Computed values

cubic MgIrBi in F-43m, #216; r2SCAN meta-GGA; volume per atom 21.8 A^3/atom
monoclinic vanadium ditelluride in C2/m, #12; r2SCAN+rVV10; volume per atom 25.9 A^3/atom
ReB2-type manganese diboride, NM calculation; r2SCAN meta-GGA; volume per atom 7.6 A^3/atom [experiment: MnB2 (P6/mmm): volume = 7.92 Å³/atom (diffraction)]
rhombohedral BaNa6As in R-3m, #166; DFT (PBEsol); volume per atom 34.0 A^3/atom
trigonal LaAlNpO6 in P-31c, #163; r2SCAN meta-GGA; volume per atom 13.9 A^3/atom
corundum-type chromia; r2SCAN meta-GGA; volume per atom 9.6 A^3/atom [experiment: volume = 9.65 Å³/atom (diffraction)]
In3GaAsPSb2 in Cm, -1.5% biaxial strain in the (001) plane; BEEF-vdW; volume per atom 30.5 A^3/atom
monoclinic Ti6Cr6Ge3SiSb2 in P21/m, #11; r2SCAN meta-GGA; volume per atom 16.1 A^3/atom
hexagonal YSH in P-6m2, #187; r2SCAN meta-GGA; volume per atom 15.2 A^3/atom
Fe1.5Ni0.5B in I4/mcm, #140, random alloy; r2SCAN meta-GGA; volume per atom 9.0 A^3/atom
orthorhombic AlGa2NAs2 in Imm2, #44, uniaxially strained by +1.5% along [100]; DFT-LDA; volume per atom 17.8 A^3/atom
TiTaPd in P4/nmm; r2SCAN meta-GGA; volume per atom 16.3 A^3/atom